Calculations on Fe4CoNi3 (space group Im-3m) with DFT-r2SCAN yield a formation energy per atom of -0.02 eV/atom. Calculations on Ta2Ru4CoNi (space group P4/mmm) ([001] axis strained uniaxially by -1%) with CHGNet 0.3.0 (machine-learned potential) (remark: doubtful: it relaxed to a cell whose proportions differ from the given one's by over 8%) yield a cell volume per atom of 14.2 Å³ per atom. Calculations on a silica(001) (P41212)/M'-GdTaO4(11-1) junction with r²SCAN+rVV10 yield a minimum interfacial distance of 1.65 Å. With r²SCAN+rVV10, we obtain for TaSe3 (space group P21/m) (at 600 K) a frequency below which phonons contribute 50% of κL of 38 cm⁻¹ and a frequency below which phonons contribute 90% of κL of 112 cm⁻¹. In the lab, ZnS (P63mc) shows a hole mass of 1.4 m_e (along c, top). In the lab, ZnS (wurtzite, P63mc) shows a hole mass of 0.49 m_e (in the basal plane, 298 K). Calculations on ZnS (space group P3m1) with DFT-r2SCAN yield a mh (∥ ab) of 0.88 m_e and a hole mass parallel to the c-axis of 1.5 m_e. In experiments on BaZnOS (orthorhombic), the band gap is 3.9 eV. Calculations on BaZnOS (barium zinc oxysulfide) (space group P3m1) with DFT-HSE06 yield a calculated Eg of 3.54 eV. Calculations on Mg4AlSn (space group P4/mmm) with PET-MAD-S 1.6 (machine-learned potential) yield an isotropic shear modulus μ (Hill approximation) of 26.17 GPa, an isotropic Young's modulus in the Voigt–Reuss–Hill (VRH) scheme of 65.10 GPa, an elastic modulus C11 of 77.01 GPa, an elastic modulus C12 of 20.84 GPa, an elastic modulus C13 of 28.57 GPa and an elastic modulus C33 of 71.21 GPa. With BLYP, we obtain for NiCo2CuAl4 (space group R-3m) an electronic DOS in a window of about ±0.2 eV centered on the Fermi energy of 0.471 states/eV per atom. Calculations on Ba3Hf2TiO9 (space group P-3m1) (300 K) with DFT-r2SCAN yield a Λ_median of heat-carrying phonons of 15 nm, a median group velocity of heat-carrying phonons of 2.7 km s⁻¹ and a median phonon scattering time for heat-carrying modes of 6.9 ps. With r²SCAN+U, we obtain for Cu6NbO8 (space group F222) a current spin polarisation P of -66 %. With DFT-r2SCAN, we obtain for Ti2PtAs2 (space group P63/mmc) an average Bader charge of Ti of 1.46 e, an average Bader charge of Pt of -1.11 e and an average Bader charge of As of -0.90 e. With DFT-PBEsol, we obtain for icosahedral boron arsenide (B6As) (remark: doubtful) a directional harmonic mean hole mass ⟨1/mh*⟩⁻¹ of 0.753 m_e.